| Compound | Symmetry | Case | Theory | Result | lab value |
|---|---|---|---|---|---|
| CoGe6La | P4/mmm, No. 123 | - | LDA | theoretical band-gap energy 0.00 eV | - |
| CrLa4OS6 | Cm, No. 8 | - | r2SCAN | N_V (300 K) 4.5e+19 cm^-3; energy separation to the next valence band of the same spin 1.17 eV; energy separation between the spin-up and spin-down valence-band maxima 0.12 eV | - |
| LiPaS4Tl2 | P2/m, No. 10 | - | r²SCAN+rVV10 | VB1–VB2 splitting 0.54 eV | - |
| hexagonal iron monogermanide | - | +1.5% biaxial strain in the (10-10) plane | MACE-MPA-0 (machine-learned potential) | cell volume per atom 14.5 Å^3/atom | unstrained FeGe (P213): volume = 12.89 Å³/atom (diffraction) |